First-principles data

At the r²SCAN+rVV10 level, α-Ti (spin-unpolarized) shows a formation energy of 0.02 eV/atom. At the PET-MAD-S 1.6 (machine-learned potential) level, the V(Al)^{0} defect (next to 8 Al and 1 Fe) in Al11FeLa (P-1, no. 2) (pure-element reservoirs, 26-atom supercell) shows an energy of formation of 0.78 eV. At the r2SCAN meta-GGA level, BaPdP2O8 (R-3, no. 148) shows a √⟨u²⟩ per Cartesian component for Ba at 298 K of 0.099 Å, a √⟨u²⟩ per Cartesian component for Pd at 298 K of 0.060 Å, a √⟨u²⟩ per Cartesian component for P at 298 K of 0.067 Å and a √⟨u²⟩ per Cartesian component for O at 298 K of 0.091 Å. At the HSE06 hybrid DFT level, the C(O) defect in WY2O6 (P2_12_12_1, no. 19) (Wyckoff site 4a, x = 0.18, y = 0.64, z = 0.82) (remark: further charges may be stable) shows a (4+/3+) CTL above the VBM of 2.86 eV, a (4+/3+) CTL below the CBM of 2.12 eV, a (3+/2+) CTL above the VBM of 2.93 eV, a (3+/2+) CTL below the CBM of 2.05 eV, a (2+/0) CTL above the VBM of 3.10 eV and a (2+/0) CTL below the CBM of 1.89 eV. At the AM05 level, TaTi3CN (Imm2) shows an average DOS within approximately ±0.2 eV of the Fermi level of 0.431 states/eV per atom. At the r2SCAN meta-GGA level, AlAuV (P4/nmm, no. 129) shows a formation energy of -0.33 eV/atom. At the HSE06 hybrid DFT level, La5As4Bi (I4/mmm, no. 139) shows a calculated energy band gap of 0.00 eV. According to HSE06+SOC, electron carriers in Li4BH10N3 (I2_13, no. 199) has a Seebeck coefficient (1e+18 cm⁻³ doping, 300 K) of -433 μV K⁻¹, a Seebeck coefficient (1e+19 cm⁻³ doping, 300 K) of -240 μV K⁻¹, a Seebeck coefficient (1e+20 cm⁻³ doping, 300 K) of -84 μV K⁻¹ and a Seebeck coefficient (1e+21 cm⁻³ doping, 300 K) of -17 μV K⁻¹. At the r²SCAN+rVV10 level, the SiO2 (100) [I-42d]/cubic In2O3 (110) interface shows a work of separation of 1.21 J m⁻², a shortest interatomic distance across the interface of 1.60 Å and an interface dipole of 1.80 eV. According to r²SCAN with HSE06 band edges, N vacancy in Al3O3N (R-3m) (in the growth that favours it most) (remark: further charges may be stable) has a defect formation energy E^f for a mid-gap Fermi level of 1.18 eV. According to HSE06+D3(BJ), α-SeO2 ([110]–[001] shear strain: +1.5%) has a lowest optical phonon frequency at Γ (imaginary shown as negative) of 45.65 cm⁻¹. According to DFT (PBEsol), PtRh2Ru (P4mm, no. 99) has a C13 of 211.7 GPa, a C33 of 468.8 GPa, a C44 of 193.2 GPa, a Poisson's ratio (Voigt–Reuss–Hill average) of 0.263, a polycrystalline longitudinal sound velocity of 5.936 km/s and a shear sound speed (polycrystalline) of 3.367 km/s. At the r²SCAN with HSE06 band edges level, crystalline NbTiN2 on amorphous Al2O3 with 4.5 O/nm² between them (remark: a learned potential made the glass; doubtful) shows an E_F − E_v at the interface of 3.069 eV. At the r2SCAN meta-GGA level, the (10-14) surface plane of Mo2Nb3Ta2 (R-3m, no. 166) shows an E_surf of 2.83 J m⁻². At the DFT (PBEsol) level, HgMnSe2 (R3m) (remark: not the ground state) shows a lowest optical phonon frequency at Γ (imaginary shown as negative) of 19.40 cm⁻¹. At the r²SCAN+rVV10 level, ScCaSr2Se4 (P2/m, no. 10) shows a modulus of the scandium nuclear quadrupole coupling e²Qq/h of 1.13 MHz and a highest Sc NQR frequency of 0.226 MHz. According to DFT (PBEsol), FeTi3 (Immm, no. 71) has an atomic volume of 14.4 A^3/atom. At the r²SCAN+rVV10 level, VCeSb3 (Pbcm, no. 57) shows a Sb 5s PDOS per atom integrated over occupied states of 1.6, an E_F-referenced center of mass of the occupied Sb 5s partial DOS of -9.38 eV, a Sb 5p PDOS per atom integrated over occupied states of 3.4 and an E_F-referenced center of mass of the occupied Sb 5p partial DOS of -2.81 eV. According to r2SCAN meta-GGA, C40 TaGe2 has an electric field gradient (EFG) V_zz at tantalum nuclei of 4.94 ×10²¹ V/m², an EFG asymmetry parameter η at the Ta site of 0.56, a modulus of the tantalum nuclear quadrupole coupling e²Qq/h of 379 MHz, a highest Ta NQR frequency of 78.5 MHz, an electric field gradient (EFG) V_zz at germanium nuclei of -9.30 ×10²¹ V/m² and an EFG asymmetry parameter η at the Ge site of 0.64. According to r²SCAN+rVV10, the rhombohedral NiS (02-21)/orthorhombic BaZnF4 (010) interface has a shortest interatomic distance across the interface of 2.24 Å and an interface dipole of 0.453 eV. At the HSE06 hybrid DFT level, MnNiMg14O16 (P4/mmm, no. 123) shows a calculated energy band gap of 3.94 eV. At the r²SCAN+U+rVV10 level, CuMn5Br12 (C2/m) shows an electric field gradient (EFG) V_zz at copper nuclei of 17.2 ×10²¹ V/m², an EFG asymmetry parameter η at the Cu site of 0.00, a modulus of the copper nuclear quadrupole coupling e²Qq/h of 91.3 MHz and a highest Cu NQR frequency of 45.7 MHz. According to r²SCAN with hybrid band edges, GaP covered by a-HfTiO4 (remark: a learned potential made the glass; this method failed its lab check) has a conduction band offset (insulator relative to the semiconductor) of 0.524 eV and a valence band offset (barrier for holes) of 2.368 eV. At the r²SCAN+rVV10 level, the 119Sn Mössbauer resonance in SnTl6Br8 (R-3, no. 148) shows a δ(Sn) relative to CaSnO3 or SnO2 of 4.18 mm/s, a QS(Sn) of -0.07 mm/s, an electric field gradient (EFG) V_zz at tin nuclei of 0.83 ×10²¹ V/m² and an EFG asymmetry parameter η at the Sn site of 0.00. At the r²SCAN with HSE06 band edges level, the N(O) defect in Ga2Ba4O7 (P2_1/c, no. 14) (2a site, fractional coordinates 0, 0, 0, growth limit where the defect forms most readily) shows a formation energy (charge +3, Fermi level at VBM) of -2.45 eV, a formation energy (charge 0, Fermi level at VBM) of 1.86 eV and a formation energy (charge -1, Fermi level at VBM) of 4.01 eV. At the r2SCAN meta-GGA level, Zr6Pd16Zn7 (Fm-3m) shows a net magnetization of 0.00 Bohr magnetons per atom. At the r²SCAN+rVV10 level, K2SiSeS2 (C2/m) shows a conduction-band density-of-states effective mass of 0.97 m_e, a 300 K effective density of conduction-band states N_C of 2.4e+19 cm^-3, a spacing of the two lowest CBs of 0.92 eV, a hole eff. mass of 1.6 m_e, a valence band DOS mass of 1.6 m_e and a valence band effective density of states N_v at 300 K of 5.1e+19 cm^-3. According to r2SCAN meta-GGA, Zn2IrRh (Cm, no. 8) has a mean atoms-in-molecules (AIM) charge on Rh of -0.37 e, a mean atoms-in-molecules (AIM) charge on Ir of -0.64 e and a mean atoms-in-molecules (AIM) charge on Zn of 0.50 e. According to r²SCAN+rVV10 shifted to the HSE06 gap, K2RbCsH4 (I4/mmm, no. 139) has a static index of refraction (electronic only) of 1.63, an electronic contribution to the dielectric constant of 2.65, a 589 nm refractive index of 1.68, a double refraction at long wavelengths of 0.005, a double refraction for 589 nm light of 0.005 and a V_d of 16. At the DFT-LDA level, NaCl-type LaSe shows an atomic volume of 26.7 A^3/atom. Experimentally, it has a volume of 27.60 Å³/atom (diffraction). According to r²SCAN+rVV10, Ba(N3)2 (P21/m) has a maximum acousto-optical figure of merit n⁶p²/(ρv³) for longitudinal sound waves of 35.02 10⁻¹⁵ s³/kg, a max. Brillouin FOM (n⁷p²/ρv) of 1298 10⁻⁹ m² s/kg and a pressure derivative of the average refractive index (dn/dP) of 14.35 10⁻³ per GPa. At the HSE06+SOC level, electron carriers in MgY2Te4 (C2/m, no. 12) shows a Seebeck coefficient (1e+18 cm⁻³ doping, 300 K) of -540 μV K⁻¹, a Seebeck coefficient (1e+19 cm⁻³ doping, 300 K) of -347 μV K⁻¹, a Seebeck coefficient (1e+20 cm⁻³ doping, 300 K) of -182 μV K⁻¹ and a Seebeck coefficient (1e+21 cm⁻³ doping, 300 K) of -53 μV K⁻¹.